DFT results

1. AlTbSr2Se5 (No. 36), point defect V(Se), site 4a at 0 0.5 0.91, in the growth that favours it most: r²SCAN+rVV10 with HSE06 band edges (remark: further charges may be stable) formation energy in the +2 charge state with the Fermi level at the valence band maximum -1.04 eV, formation energy in the +1 charge state with the Fermi level at the valence band maximum 0.20 eV, formation energy in the 0 charge state with the Fermi level at the valence band maximum 1.49 eV
2. cubic AlAs(110)/orthorhombic Ag2O3(110): r²SCAN+rVV10 with HSE06 band edges valence band offset ΔEv (positive if lower in Ag2O3) 0.782 eV, conduction band offset ΔEc (positive if lower in Ag2O3) 1.06 eV
3. NbVB3 (Cmcm): r2SCAN meta-GGA C11 502 GPa, C12 168 GPa, C13 159 GPa, C22 620 GPa, C23 113 GPa, C33 633 GPa
4. TbAgPb (P63mc), electrons: HSE06 hybrid DFT Seebeck coefficient at 900 K and a carrier concentration of 1e+18 cm⁻³ -28 μV/K, Seebeck coefficient at 900 K and a carrier concentration of 1e+19 cm⁻³ -28 μV/K, Seebeck coefficient at 900 K and a carrier concentration of 1e+20 cm⁻³ -30 μV/K, Seebeck coefficient at 900 K and a carrier concentration of 1e+21 cm⁻³ -34 μV/K
5. 1T-TaS2 (P-3m1), +3.6% uniaxial strain along [11-20]: HSE06+D3(BJ) V/N 18.4 Å³ per atom; vs experimental value: unstrained TaS2 (Fmm2): volume 35.06 Å³/atom (diffraction)
6. ZnMg2Sb2 (No. 156): r2SCAN meta-GGA incompressibility 49 GPa
7. Si3BC3P (No. 160): r²SCAN+rVV10 mass per unit volume 3.16 g cm⁻³, energy above the lowest-energy combination of other phases 77 meV atom⁻¹, cohesive energy Ec 6.22 eV/atom
8. Zn3PbS4 (No. 121): GLLB-SC harmonic mean of the directional hole effective masses 1.058 m₀